First-principles data

When trigonal Mn2FeNi9 (#164) is calculated with DFT (PBEsol) (remark: without LO-TO splitting), the maximum zone-center phonon frequency (no LO-TO splitting) is 301 cm-1.
When hexagonal Y2O2(CN2) (#194) is calculated with DFT (r2SCAN) (remark: without LO-TO splitting), the maximum zone-center phonon frequency (no LO-TO splitting) is 2229 cm-1.
When monoclinic Ca2AlSbO6 (#14) is calculated with DFT (r2SCAN) (remark: without LO-TO splitting), the maximum zone-center phonon frequency (no LO-TO splitting) is 782 cm-1.
When α-Sr2VO4 (#139) (+0.8% isotropic strain within the (100) plane) is calculated with MACE-MPA-0 (machine-learned potential) (remark: without LO-TO splitting), the maximum zone-center phonon frequency (no LO-TO splitting) is 465 cm-1. In experiments on unstrained Sr2VO4 (I4/mmm), the highest zone-centre phonon is 605 cm⁻¹ (polycrystal, 280 K, Lorentz fit to infrared reflectivity).
We ran MACE-MPA-0 (machine-learned potential) on tetragonal perovskite KNbO3 (remark: without LO-TO splitting) and found that its maximum zone-center phonon frequency (no LO-TO splitting) is 627 cm-1. When KNbO3 (orthorhombic perovskite, Amm2) is measured, the highest zone-centre phonon is 600 cm⁻¹ (ceramic, 300 K, Raman).
When cubic CaMn3Sn4O12 (#204) is calculated with r2SCAN+U (remark: has imaginary modes; without LO-TO splitting), the maximum zone-center phonon frequency (no LO-TO splitting) is 711 cm-1.
We ran DFT (r2SCAN) on γ-Ca2GeO4 (remark: without LO-TO splitting) and found that its maximum zone-center phonon frequency (no LO-TO splitting) is 753 cm-1.
We ran DFT (r2SCAN) on orthorhombic Ca3Fe2N4 (#44) (remark: without LO-TO splitting) and found that its maximum zone-center phonon frequency (no LO-TO splitting) is 815 cm-1.